Calculated properties

CsB3O5 (P212121, #19), temperature: 300 by DFT (r2SCAN) → lattice thermal conductivity in its best direction at 300 K by the Boltzmann equation in r2SCAN 1.79 W/(m K), mean lattice thermal conductivity with one isotope of each element at 300 K by the Boltzmann equation in r2SCAN 1.37 W/(m K), share of the heat-carrying phonons' scattering that is by four-phonon collisions at 300 K by the Boltzmann equation in r2SCAN 15 %, free path beyond which half of the heat is carried at 300 K by the Boltzmann equation in r2SCAN 2.7 nm
K3In5Se8 (P422) by r²SCAN+rVV10 with independent particles and HSE06's gap, at long wavelengths → long-wave birefringence by independent particles 0.181, long-wave refractive index by independent particles 2.54
AlInMgO4 (R3m, #160) by DFT (r2SCAN) → mean electron mass 0.33 m_e
Pb3STe2 (P-3m1, #164) by revTPSS → volume 31 Å³/atom
(100)-oriented TiHfGeSi3 surface (C2, #5), 6.5 Å slab by PET-OMat-S (machine-learned potential) → surface energy 1.6 J/m2
La3NaCsF11 (P1, #1) by DFT-PBE → theoretical least direct gap 5.66 eV
LiFeS2 (I222) by DFT (r2SCAN) → largest atomic moment 3.31 μB, magnetisation 0.00 T, lead of parallel spins over the best other order -565 meV per magnetic atom
RhI3 (C2/m, #12), treated as non-magnetic by r²SCAN+rVV10 → density 6.17 g/cm³, cohesive energy 2.90 eV/atom; vs expt.: RhI3 (C2/m): density 6.4 g/cm³
Mn2F5 (P21, #4) by r²SCAN+U+rVV10 → energy of formation -2.8 eV/atom
TaZrCN (P4/mmm, #123) by DFT (r2SCAN) → volume 12 Å³/atom
Al4Ca (I4/mmm, #139) by DFT (r2SCAN) → share of sunlight that a flat surface absorbs 38 %, plasmonic quality −ε1/ε2 at 300 nm 1.47, reflectance at 300 nm 73 %, transmittance of daylight through a film 10 nm thick 12 %, contrast of the reflectance between polarisations at 300 nm 5 points, ratio of the second-greatest to the greatest of the three principal plasma energies 1
V2O5 (Cmm2, #35) by r²SCAN+rVV10 → energy of formation -2.5 eV/atom; vs expt.: V2O5 (Pmmn): formation enthalpy -373 kcal/mol (298 K)
body-centered cubic Li by DFT (LDA) → volume 19 Å³/atom; vs expt.: volume 21.61 Å³/atom (293 K, diffraction)
alpha-LiAlO2 (R-3m) by DFT (r2SCAN) → bulk modulus 156 GPa
Al3Cu (I4/mmm, #139), in the TiAl3 lattice by DFT (LDA) → density of states within about 0.2 eV of the Fermi level 0.385 states/eV per atom, mean Fermi velocity 11.45 10⁵ m/s
InCs2SbCl6 (R-3, #148) by hybrid DFT (HSE06) → theoretical band gap 1.4 eV
cubic perovskite CsCaF3 (Pm-3m), at 4 GPa by WC → theoretical band gap 7.5 eV
AuBa2Li7 (R3m, #160) by r²SCAN+rVV10 → volume 28 Å³/atom
Ce2N2Te (I4/mmm, #139) by r²SCAN+rVV10 → energy of formation -1.8 eV/atom
Zn2N2H14B2 (Cm, #8) by DFT-PBE → volume 10 Å³/atom
SnMgCa (Pnma, #62) by DFT (r2SCAN) → density 3.76 g/cm³, energy above competing phases -89 meV/atom, cohesive energy 3.00 eV/atom, states at Fermi level 0.04 per eV per atom
Zn2HgF6 (Pmn21, #31) by DFT (r2SCAN) → density 6.35 g/cm³, energy above competing phases 41 meV/atom, cohesive energy 3.19 eV/atom
NaHS (P21/m, #11) by r²SCAN+rVV10 → density 1.87 g/cm³, energy above competing phases -96 meV/atom, cohesive energy 3.00 eV/atom; vs expt.: NaHS (R-3m): density 1.79 g/cm³ (298 K)
CsO (Immm, #71), biaxial ε_∥ = +1.2%, (001) plane by HSE06@PBE → theoretical smallest direct gap 3.381 eV
Ag3KS2 (P-3m1, #164) by DFT (r2SCAN) → volume 27 Å³/atom
PtLaSb2 (P4/nmm, #129) by DFT (r2SCAN) → net moment 0.0 μB/atom
AlGa6N7 (C2/m, #12), biaxial ε_∥ = +0.5%, (100) plane by GFN1-xTB (tight binding) (remark: doubtful: it relaxed to a cell whose proportions differ from the given one's by over 8%) → energy relative to the unstrained cell 0.348 meV/atom, mean in-plane stress, positive in tension 0.942 GPa
ZnLuON (P4/nmm, #129) by hybrid DFT (HSE06) → net moment 0.0 μB/atom
IrUSi (Pnma, #62) by DFT (r2SCAN) → energy of formation -0.8 eV/atom
rhombohedral Sb, biaxial ε_∥ = -2.25%, (10-10) plane by PBE+D4 → volume 29 Å³/atom; vs expt.: unstrained Sb (R-3m): volume 30.14 Å³/atom (diffraction)
Bi2WO6 (Fmm2) by hybrid DFT (HSE06) → theoretical least direct gap 3.93 eV, density 9.07 g/cm³, energy above competing phases 10 meV/atom; vs expt.: Bi2WO6 (Pca21): density 9.5 g/cm³
chalcopyrite ZnSnAs2 (I-42d) by r²SCAN+rVV10 → net moment 0.0 μB/atom